DFT results

Calculations on chalcopyrite magnesium silicon arsenide with r2SCAN meta-GGA yield a volume per atom of 23.4 Å³ per atom.

Calculations on TiSiO4 [F-43m] (+1.5% biaxial strain in the (001) plane) with rigid-ion Morse (force field) yield a volume per atom of 20.2 Å³ per atom.

With r2SCAN meta-GGA, we obtain for rhombohedral RuPt [R-3m] a volume per atom of 14.4 Å³ per atom.

With HSE06 hybrid DFT, we obtain for Na2SrGeS4 [R3c] a volume per atom of 23.7 Å³ per atom. Experiment gives it a volume of 23.15 Å³/atom (296 K, diffraction).

With r2SCAN meta-GGA, we obtain for Ti2Fe2Ir2GaAl [P-4m2] a volume per atom of 13.2 Å³ per atom.

With MS-PBEl, we obtain for orthorhombic LaRuIrAsP [C222] a volume per atom of 18.5 Å³ per atom.

With r2SCAN meta-GGA, we obtain for monoclinic CdSiAsP [Cc] a volume per atom of 22.5 Å³ per atom.

With LDA+SOC, we obtain for rhombohedral tantalum monoxide (TaO) [R-3m] a volume per atom of 10.5 Å³ per atom. Measurements on TaO (Fm-3m) find a volume of 10.81 Å³/atom (diffraction).